Computed values

Fe3Ga4 in C2/m, at 600 kelvin | r2SCAN meta-GGA | ω at 50% κph accumulation: 45 cm-1 | ω at 90% κph accumulation: 168 cm-1
In2Te5 in I4/m | MGGAC | effective mass of electrons: 0.36 m_0
KNiAu3(CN)6 in P312 | r2SCAN meta-GGA | Vzz at the K nucleus: 1.02 ×10²¹ V/m² | asymmetry parameter of the electric field gradient at K: 0.00 | magnitude of CQ(K): 1.49 MHz | max. NQR freq. (K): 0.747 MHz | Vzz at the Ni nucleus: -0.60 ×10²¹ V/m² | asymmetry parameter of the electric field gradient at Ni: 0.00
Be2SeTe in I-42d, +0.75% biaxial strain in the (100) plane | HSE06 hybrid DFT | calculated smallest valence-to-conduction band gap at the same k-point: 3.027 eV
Fe9O10 in P-1 | r²SCAN+U, with HSE06's ε∞ | maximum zone-center phonon frequency with LO-TO splitting: 596 cm-1 | largest principal refractive index: 2.53
HfZrNiCu in Amm2 | r2SCAN meta-GGA | magnitude of CQ(Zr): 11.6 MHz | max. NQR freq. (Zr): 3.38 MHz | Vzz at the Ni nucleus: 3.69 ×10²¹ V/m² | asymmetry parameter of the electric field gradient at Ni: 0.22 | magnitude of CQ(Ni): 14.4 MHz | max. NQR freq. (Ni): 7.28 MHz
Ru2GaGe in P4/mmm | r2SCAN meta-GGA | Vzz at the Ru nucleus: -1.96 ×10²¹ V/m² | asymmetry parameter of the electric field gradient at Ru: 0.65 | magnitude of CQ(Ru): 21.8 MHz | max. NQR freq. (Ru): 6.12 MHz | Vzz at the Ga nucleus: -1.74 ×10²¹ V/m² | asymmetry parameter of the electric field gradient at Ga: 0.00
Cd3MgSTe3 in R3m | GGA-PBEsol | lowest q = 0 optical phonon frequency ν_opt (minus sign if imaginary): 22.45 cm-1 | κl,avg (300 K): 3.352 W/m·K | basal-plane (⊥ c) lattice thermal conductivity at T = 300 K: 3.627 W/m·K | isotropic average of the lattice thermal conductivity tensor at 300 K in the absence of isotopic disorder: 3.403 W/m·K
Pb6S5Se in C2/m | HSE06 hybrid DFT | calculated smallest valence-to-conduction band gap at the same k-point: 0.847 eV
V2Ni2Rh in C2/m | r2SCAN meta-GGA | net magnetization: 0.00 μB per atom
ScRh3C in Pm-3m | r2SCAN meta-GGA | vibrational Helmholtz energy A_vib at 50 K: 42 meV/atom | vibrational Helmholtz energy A_vib at 100 K: 38 meV/atom | vibrational Helmholtz energy A_vib at 200 K: 22 meV/atom | vibrational Helmholtz energy A_vib at 298 K: -5 meV/atom | vibrational Helmholtz energy A_vib at 600 K: -126 meV/atom | vibrational Helmholtz energy A_vib at 1000 K: -345 meV/atom
CeCu2Si2 in I4/mmm | r2SCAN meta-GGA | compression modulus: 113 GPa [observed: bulk modulus 112 GPa (powder, synchrotron X-ray equation of state in a diamond-anvil cell)]
Ca3Ag4Al7 in P-1, neutral Ag vacancy (9-fold site), 28-atom cell, from the pure elements | SevenNet-0 (machine-learned potential) | energy of formation: 1.04 eV
Mg2GaSbN4 in Pmn2_1, Si atom occupying a Sb lattice site (Si_Sb) | r²SCAN with HSE06 band edges (remark: further charges may be stable) | PL band width W(300 K) for electron capture by the 0 state: 0.49 eV
Nb4WSe10 in R3m | r²SCAN+rVV10 (remark: metallic, and in good metals electrons carry most of the heat) | K/μ: 1.68 | P-wave velocity VP: 3.51 km/s | transverse sound velocity: 2.02 km/s | Debye velocity: 2.25 km/s | characteristic Debye temperature Θ: 238 K | minimum lattice thermal conductivity: 0.53 W/m·K
SrIn2Ga2 in I4/mmm | r2SCAN meta-GGA | Ga 4p electron count per atom (filled states): 2.1 | gallium 4p band centre (filled states only, Fermi level at zero): -3.16 eV
LaCuOS in P4/nmm | HSE06 hybrid DFT | calculated band-gap energy: 2.89 eV [observed: band gap 3.1 eV (ZrCuSiAs type)]
zinc-blende GaAs, interstitial H neighboring a Mg atom occupying a Ga lattice site (H_i–Mg_Ga) | HSE06 hybrid DFT | (0/2−) defect level above the top of the valence band: 1.29 eV | (0/2−) defect level below the bottom of the conduction band: 0.05 eV
Cs2La2TeS3 in P3m1 | r²SCAN+rVV10 | valence-band hole effective mass within the ab plane: 0.85 m_0
La2Au3Zn6 in P-62m | r2SCAN meta-GGA | PDOS(EF) of lanthanum 5d orbitals per eV per atom of La: 0.98 | PDOS(EF) of lanthanum 4f orbitals per eV per atom of La: 0.11 | PDOS(EF) of gold 5d orbitals per eV per atom of Au: 0.063 | PDOS(EF) of zinc 3d orbitals per eV per atom of Zn: 0.007
HfVSe4 in C2/m | r²SCAN+rVV10 | worst-axis ρ0λ: 662 ×10⁻¹⁶ Ω m² | degree of transport spin polarisation: 10 %
CaPbBr4 in P2/m | r²SCAN+rVV10 | m*e (∥ layers): 0.53 m_0 | conduction-band density-of-states effective mass: 1.7 m_0 | NC (300 K): 5.4e+19 cm^-3 | energy offset of the second conduction band from the first: 0.78 eV | effective hole mass: 1.3 m_0 | effective mass of holes within the layers: 1.0 m_0
Rh3PdGa2 in P-3m1 | HSE06 hybrid DFT | D(E) averaged from about 0.2 eV below to about 0.2 eV above EF: 0.481 states/eV per atom
ScCoCuGa in F-43m | r2SCAN meta-GGA | Ga 4s electron count per atom (filled states): 1.2 | gallium 4s band centre (filled states only, Fermi level at zero): -7.21 eV | Ga 4p electron count per atom (filled states): 2.9 | gallium 4p band centre (filled states only, Fermi level at zero): -3.15 eV
La2NiPdN in P4/mmm | r2SCAN meta-GGA (remark: metallic, and in good metals electrons carry most of the heat) | K/μ: 3.01 | P-wave velocity VP: 4.41 km/s | transverse sound velocity: 2.12 km/s | Debye velocity: 2.38 km/s | characteristic Debye temperature Θ: 262 K | minimum lattice thermal conductivity: 0.66 W/m·K
SrAu4P2 in R-3m | HISS | volume per atom: 19.8 Å³ per atom
3R-WSe2 in R3m, Ta atom occupying a W lattice site (Ta_W) | DD-RSH-CAM | (0/−) defect level above the top of the valence band: 0.09 eV | (0/−) defect level below the bottom of the conduction band: 1.45 eV
Gd2IrO5 in P4_2/m | r2SCAN meta-GGA | ΔEf: -2.62 eV/atom
PaMnAsO in P4/nmm | r2SCAN meta-GGA | ΔEf: -1.91 eV/atom
LaRuPO in P4/nmm | r2SCAN meta-GGA | imaginary part of the interband dielectric function at 0.5 eV: 0.07 | imaginary part of the interband dielectric function at 0.75 eV: 0.52 | imaginary part of the interband dielectric function at 1 eV: 2.7 | imaginary part of the interband dielectric function at 1.25 eV: 3.3 | imaginary part of the interband dielectric function at 1.5 eV: 4.7 | imaginary part of the interband dielectric function at 2 eV: 17
Pt2InTe3 in P-3m1 | r²SCAN+rVV10 (remark: metallic, and in good metals electrons carry most of the heat) | K/μ: 1.94 | P-wave velocity VP: 3.09 km/s | transverse sound velocity: 1.71 km/s | Debye velocity: 1.90 km/s | characteristic Debye temperature Θ: 194 K | minimum lattice thermal conductivity: 0.43 W/m·K
Tl2TeBr2Cl4 in I4/m | r²SCAN+rVV10 | effective mass of electrons: 0.78 m_0